Simulation summary

a (110)-oriented TaTiGaO₆ surface in P4₂nm was studied in DFT-r2SCAN, where its surface ionization energy equals 7.94 eV.
Within DFT-HSE06, the (001) surface of SrGa2As2 in P2/m (ending in Ga over As and Sr, from the bulk band edges) is found to have a surface electron affinity of 2.81 eV.
ThSr₃S₇ in Imm2 was studied in DFT-HSE06, where its calculated least direct gap equals 2.56 eV, its calculated band gap with spin-orbit coupling equals 2.53 eV and its calculated least direct gap with spin-orbit coupling equals 2.55 eV.
Within r²SCAN+U+rVV10 shifted to the HSE06 gap, cobalt(II) hydroxide in C2/m is found to have a refractive index at long wavelengths of 1.75, an electronic permittivity of 3.07, a refractive index at 589 nm of 1.77, a birefringence at long wavelengths of 0.023, a birefringence at 589 nm of 0.031 and a Abbe number of 46.
Within DFT-r2SCAN, Ru₂CoCaB₂ in Cmmm is found to have a volume of 12.6 Å³ per atom.
Rh₂Ac₅O₁₂ in C2/m was studied in Boltzmann equation in r²SCAN (remark: without scattering by spins), where its ratio of the best direction's lattice thermal conductivity to the worst's at 300 K by the Boltzmann equation in r2SCAN equals 1.84, its lattice thermal conductivity in its worst direction at 300 K by the Boltzmann equation in r2SCAN equals 5.52 W/(m K) and its mean lattice thermal conductivity in r2SCAN at 300 K equals 7.51 W/(m K).
Al4SiO8 in C2/m was studied in r²SCAN with spin–orbit coupling, where its valence spin splitting equals 0.00 meV, its valence spin splitting coefficient α equals 0.00 eV Å, its conduction spin splitting equals 0.00 meV and its conduction spin splitting coefficient α equals 0.00 eV Å.
Within DFT-r2SCAN, Cs₂KCmF₆ in P1̄ is found to have a site moments (Cm) of 6.35 μB.
Cu₂CaAs₂ in P4/nmm was studied in SevenNet-0 (machine-learned potential) (remark: without LO-TO splitting), where its top optical phonon equals 232 cm⁻¹.
The lithium self-interstitial in ULi₄O₅ in I4/m was studied in DFT-HSE06, where its transition level above valence band (+1/0) equals 3.32 eV and its transition level below conduction band (+1/0) equals 0.71 eV.
Within DFT-r2SCAN, CrMnGaC in P63mc is found to have a permittivity at 633 nm (ε1) of 6.4 and a permittivity at 633 nm (ε2) of 27.
Ga₃Co in P4₂/mnm (evaluated at temperature T = 300 K) was studied in DFT-r2SCAN, where its cubic forces at classical thermal displacements percent of harmonic equals 18, its four phonon percent of heat carrying phonons scattering equals 16 and its tunnelling percent of conductivity equals 18.
Within DFT-r2SCAN, CaAu4InGa2 in R-3m is found to have a unscreened plasma energy of free electrons of 5.95 eV, a least unscreened plasma energy over polarisations of 3.78 eV, a lowest plasmon of 11.99 eV, a plasmonic quality −ε1/ε2 at 633 nm of 0.81, a sunlight absorbed by an opaque piece of 26 % and a daylight through a 10 nm film of 22 %.
Tutton salt K₂Co(SO₄)₂·6H₂O was studied in r²SCAN+U, where its nearest neighbours (H–O) equals 0.98 Å, its nearest neighbours (S–O) equals 1.47 Å, its nearest neighbours (Co–O) equals 2.03 Å and its nearest neighbours (K–O) equals 2.72 Å.
An antimony vacancy defect in barium antimonate in P3̄1m (at the chemical potential limit most favorable to the defect) was studied in r²SCAN with HSE06 band edges, where its formation energy with Fermi level in mid gap equals 8.00 eV.
Ti5Ta in Cm was studied in DFT-r2SCAN, where its states at the Fermi level per eV per atom of its element (Ti 3d) equals 0.92 and its states at the Fermi level per eV per atom of its element (Ta 5d) equals 0.65.
SrZrAs2O8 in C2/m was studied in DFT-r2SCAN (remark: doubtful), where its mean electron mass equals 0.99 electron masses.
a (011)-oriented lithium tantalate surface in Pnma (top layer half a layer of O, then half a layer of Li, half a layer of O and TaO) was studied in DFT-r2SCAN, where its outer atoms move out from slab middle (O) equals -0.17 Å.
NbHfSe₄ in P3̄m1 was studied in DFT-HSE06 (remark: doubtful: it includes the strain energy of another functional's geometry), where its energy of formation equals -1.18 eV per atom.
Al on Be's site in Cd3BeTe4 in I-42m (in the growth that favours it most) was studied in r²SCAN+rVV10 with HSE06 band edges, where its formation energy with Fermi level in mid gap equals 0.00 eV.
The lanthanum–silicon complex (La_Hf–Si_Hf) in ferroelectric orthorhombic hafnia was studied in DFT-HSE06 (remark: the host may rearrange around La_Hf–Si_Hf(+1); the host may rearrange around La_Hf–Si_Hf(+2)), where its transition level above valence band (+2/+1) equals 0.41 eV and its transition level below conduction band (+2/+1) equals 5.68 eV.
Ga₃In₄ZnBa₂ in P4̄m2 was studied in DFT-r2SCAN, where its quadrupole coupling size (Zn) equals 12.4 MHz and its highest NQR line (Zn) equals 3.71 MHz.
MgCu₂SiTe₄ in I4̄2m was studied in r²SCAN+rVV10, where its lattice thermal conductivity along a at 300 K by the Boltzmann equation in r2SCAN equals 6.52 W/(m K), its lattice thermal conductivity along b at 300 K by the Boltzmann equation in r2SCAN equals 6.52 W/(m K), its lattice thermal conductivity along c at 300 K by the Boltzmann equation in r2SCAN equals 5.19 W/(m K), its free path beyond which half of the heat is carried at 300 K by the Boltzmann equation in r2SCAN equals 104.3 nm, its mean lattice thermal conductivity with one isotope of each element at 300 K by the Boltzmann equation in r2SCAN equals 6.19 W/(m K) and its share of the heat-carrying phonons' scattering that is by four-phonon collisions at 300 K by the Boltzmann equation in r2SCAN equals 17.9 %.
orthorhombic LiB₃O₅ (100)/C-type Gd₂O₃ (110) was studied in r²SCAN+rVV10 with HSE06 band edges (remark: 4f levels left out), where its valence offset (film less substrate) equals -1.67 eV and its conduction offset (film less substrate) equals 1.35 eV.
Y-124 (Y-124) was studied in r²SCAN0, where its calculated least direct gap equals 2.30 eV.
FeRhTa in P6₃/mmc was studied in DFT-r2SCAN, where its lowest optical phonon at the zone centre (negative if imaginary) equals 97.92 cm⁻¹.
Pt₂NbLi in P4/mmm ((001)-plane biaxial strain: -1%) was studied in DFT-HSE06 (remark: doubtful), where its mean Fermi velocity equals 8.412 10⁵ m/s.
An indium vacancy defect in In₅RbS₈ in C2/m (4i, frac. coords. 0.15 0 0.42, growth conditions minimizing the defect's E_form) was studied in r²SCAN with HSE06 band edges (remark: further charges may be stable), where its formation energy with Fermi level in mid gap equals 1.51 eV.
Na₂Mn₂FeP₃O₁₂ in C2 was studied in r²SCAN+U, where its other spins edge below the valence band top equals 1.71 eV and its other spins edge above the conduction band bottom equals 3.10 eV.
rhombohedral tricalcium silicate in R3m was studied in DFT-r2SCAN, where its hole mass (in the ab plane) equals 13 m_e and its hole mass (along c) equals 1.5 m_e.
Within DFT-HSE06, Zn3V2O8 in P-1 (at 5 GPa) is found to have a calculated band gap of 4.21 eV. In experiments on Zn3V2O8 (Cmce) at ambient pressure, the band gap is 2.96 eV (powder, UV-vis absorption edge with integrating sphere).
a (010)-oriented Ir₄WTa₃ surface in Pmmm (top layer TaWIr₂, then Ta₂Ir₂ and, on the other side, top layer Ta₂Ir₂, then TaWIr₂) was studied in DFT-r2SCAN, where its mean surface energy equals 3.36 J/m² and its mean tensile surface stress averaged over directions equals 4.4 N/m.